formula  symmetry  system  method  remark  result  measured
SrMg4Rh2 intermetallic  P4_2/mnm  -  DFT (r2SCAN)  -  4d-projected local density of states at the Fermi level per eV per strontium atom 0.33; 4d-projected local density of states at the Fermi level per eV per rhodium atom 0.36  -
barium yttrium cobalt oxide BaYCo4O7  Cc  -  r²SCAN+U  -  average partial charge on barium by Bader partitioning 1.59 e; average partial charge on yttrium by Bader partitioning 2.25 e; average partial charge on cobalt by Bader partitioning 1.36 e; average partial charge on oxygen by Bader partitioning -1.33 e  -
chalcopyrite Ga0.5Al0.5N  -  -  an optimally tuned hybrid with spin-orbit coupling  -  calculated band gap 4.83 eV  -
Gd2Ba3P4S16  Pbcn  -  r²SCAN+rVV10  -  V/N 24.9 Å3/atom  volume = 24.87 Å³/atom (293 K, diffraction)
HgCs2ClBr3  Immm  -1% (100) biaxial strain  TASK  -  calculated band gap 2.12 eV  -
Ca3Ir2Au intermetallic  P4/mmm  -  DFT (PBEsol)  -  isotropic shear modulus μ (Hill approximation) 34.43 GPa; Young's modulus (Voigt–Reuss–Hill average) 90.31 GPa; elastic stiffness c11 112.8 GPa; elastic stiffness c12 57.01 GPa; elastic stiffness c13 66.41 GPa; elastic stiffness c33 114.0 GPa  -
Ti3RuSe6  R-3  -  DFT (r2SCAN)  -  bulk modulus 68.7 GPa  -
LaMgAg intermetallic  P-62m  -  DFT (r2SCAN)  metallic, and in good metals electrons carry most of the heat  electronic thermal conductivity from the Wiedemann–Franz law at room temperature 8.8 W/m·K; bulk-to-shear modulus ratio 3.73; longitudinal speed of sound 3.45 km/s; transverse elastic wave velocity vt 1.53 km/s; average sound velocity 1.73 km/s; Debye temperature 173 K; κph,min 0.41 W/m·K  -
yttrium cobalt boride YCo2B2  I4/mmm  -  DFT (r2SCAN)  -  zz component of the Y electric-field-gradient tensor in its principal axis system -9.69 ×10²¹ V/m²; yttrium electric field gradient (EFG) asymmetry parameter 0.00; zz component of the Co electric-field-gradient tensor in its principal axis system 1.31 ×10²¹ V/m²; cobalt electric field gradient (EFG) asymmetry parameter 0.00; unsigned quadrupole coupling constant (QCC) of Co 13.3 MHz; frequency of the uppermost Co NQR line 2.86 MHz  -
NaCeMoO4  Imma  -  r²SCAN+U  -  minimum Mo–O interatomic distance 2.14 Å; minimum Ce–O interatomic distance 2.24 Å; minimum Na–O interatomic distance 2.25 Å  -
NpRb2O2Cl4  C2/m  -  r²SCAN+U  -  rubidium 4p occupation number per atom 6.0; occupied Rb 4p band center relative to the valence band maximum -8.53 eV; neptunium 6d occupation number per atom 1.8; occupied Np 6d band center relative to the valence band maximum -2.76 eV; neptunium 5f occupation number per atom 3.8; occupied Np 5f band center relative to the valence band maximum -1.34 eV  -
Na3SbTe3  P2_13  -  r²SCAN+rVV10  -  elastic constant C11 30.2 GPa; elastic constant C12 12.6 GPa; elastic constant C44 10.3 GPa  -
PbFCl-type NdSeF  -  -  DFT (r2SCAN)  -  elastic constant C11 158 GPa; elastic constant C12 64.8 GPa; elastic constant C13 70.5 GPa; elastic constant C33 131 GPa; elastic constant C44 51.2 GPa; elastic constant C66 65.4 GPa  -
neptunium palladium silicide NpPd2Si2  I4/mmm  (101) facet, outermost layer Pd, subsurface Si  DFT (r2SCAN)  -  vacuum work function 4.82 eV  -
SiO2  P6322  -2.4% uniaxial strain along [11-20], other dimensions held  HSE06+BSE  -  binding energy of the first direct exciton 1.384 eV; reflectivity at 589 nm 4.445 %; index of refraction at 589 nm 1.534  unstrained SiO2 (amorphous, fused quartz): refractive index = 1.46 (visible); unstrained SiO2 (α-quartz, P3121): exciton binding energy = 0.6 eV (single crystal, approximate, absorption edge minus first exciton peak)
Ca5Si2O8(CO3)  P21/c  -  DFT (r2SCAN)  -  heat of formation -3.10 eV/atom  formation enthalpy = -1410.1 kcal/mol (spurrite)
Mg6Se2TeS3  P1  -  DFT (PBEsol)  -  V/N 25.3 Å3/atom  -
AuInHfO5  C2/c  -  DFT (r2SCAN)  -  calculated Eg (direct) 2.09 eV  -
Ti5Cu8Al3  Pm-3m  -  DFT (r2SCAN)  -  heat of formation -0.26 eV/atom  -
sodium promethium bismuth sulfide Na2PmBiS4  P2/m  -  DFT (r2SCAN)  -  density of states effective mass for electrons 0.85 m_e; effective density of states for electrons at room temperature 2e+19 per cm³; energy offset of the second conduction band from the first 0.28 eV; effective mass of a hole (m*h) 0.61 m_e; mdh* 0.79 m_e; effective valence band density of states (300 K) 1.8e+19 per cm³  -
ordered Mg0.25Zn0.75Se  P-43m  Se vacancy defect, Δμ at the growth limit of lowest defect ΔHf  r²SCAN with HSE06 band edges  -  formation energy at the VBM for charge state +2 -0.76 eV; formation energy at the VBM for charge state +1 1.07 eV; formation energy at the VBM for charge state 0 2.28 eV; formation energy at the VBM for charge state -1 4.91 eV; formation energy at the VBM for charge state -2 7.59 eV  -
ordered BeCd0.25Zn0.75Se2  P3m1  -  PET-MAD-S 1.6 (machine-learned potential)  -  elastic stiffness c44 28.99 GPa; ν (Hill average) 0.273; polycrystalline longitudinal sound velocity 4.721 km/s; polycrystalline transverse sound velocity 2.640 km/s; Debye temperature from elastic constants 319.1 K  -
ordered Mg0.75Zn0.25O  Pm-3m  -  DFT (r2SCAN)  -  vibrational contribution to the free energy at 50 K 68 meV/atom; vibrational contribution to the free energy at 100 K 67 meV/atom; vibrational contribution to the free energy at 200 K 62 meV/atom; vibrational contribution to the free energy at 298 K 49 meV/atom; vibrational contribution to the free energy at 600 K -26 meV/atom; vibrational contribution to the free energy at 1000 K -181 meV/atom  -
U8NbSb8Te7  I4mm  -  r²SCAN+rVV10  -  mass density 9.31 g cm⁻³; decomposition energy ΔEd (compound minus competing phases) 204 meV/atom; cohesion energy 4.62 eV/atom; N(EF) 0.48 per eV per atom  -